Simulation summary

Measurements on bulk InGaO3 (β-Ga2O3 type, C2/m) find a band gap of 3.3 eV (approximate).
Task: estimate the HSE06@PBE result for the (0001) surface of InGaO3 (R-3) (19.1 Å film).
Answer: theoretical band gap 3.0 eV

When BaS (Fm-3m) is measured, the optical gap is 3.88 eV (at an unstated temperature).
Q: What does PBE+D3(BJ) give for rock-salt BaS?
A: The theoretical band gap is 2.3 eV.

Task: estimate the LDA result for CaMg$_2$As$_2$ (calcium magnesium arsenide) (No. 164).
Answer: theoretical band gap 1.3 eV

Q: What does HSE06 give for ThSnBr$_6$ (thorium tin bromide) (No. 174)?
A: The theoretical band gap is 3.5 eV.

Q: What does GW (G0W0@PBE) give for ordered Sc$_{0.5}$Al$_{0.5}$N (No. 115)?
A: The theoretical band gap is 3.2 eV.

As measured, Ga2S3 (monoclinic, Cc) has a band gap of 3.05 eV (single crystal, 300 K, thermoreflectance).
Task: estimate the HSE06 result for Ga2S3 (Pmmn).
Answer: theoretical band gap 2.8 eV

Task: estimate the r²SCAN result for YZr$_4$Si$_3$ (yttrium zirconium silicide) (No. 40) (treated as non-magnetic).
Answer: theoretical band gap 0.0 eV

In the lab, BeSe (F-43m) at ambient pressure shows a band gap of 4.2 eV.
Task: estimate the PBEsol result for zinc-blende BeSe (No. 216) (P = 5 GPa).
Answer: theoretical band gap 2.3 eV

Task: estimate the HSE06 result for ordered Si$_{0.75}$Ge$_{0.25}$O$_2$ (No. 25).
Answer: theoretical band gap 5.6 eV

When Ga2Se3 (β, Cc) is measured, the band gap is 1.96 eV (300 K, indirect, electroabsorption).
Q: What does PBE+D4 give for Ga2Se3 (P6122)?
A: The theoretical band gap is 1.1 eV.

Task: estimate the GW (G0W0@HSE06) result for AcCoH6 (R-3m) (start: HSE06).
Answer: theoretical band gap 3.6 eV

Q: What does r²SCAN give for Mg2MoC2F (P-6m2)?
A: The theoretical band gap is 0.0 eV.

Task: estimate the HSE06 result for CaPbO$_2$ (calcium lead oxide) (No. 15).
Answer: theoretical band gap 1.9 eV

Q: What does r²SCAN give for RuZnP (P4/nmm)?
A: The theoretical band gap is 0.0 eV.

Q: What does r²SCAN give for CaLaAl2 (Ama2)?
A: The theoretical band gap is 0.0 eV.

Q: What does optB88-vdW give for ordered Mg$_{0.75}$Zn$_{0.25}$S (No. 215)?
A: The theoretical band gap is 2.9 eV.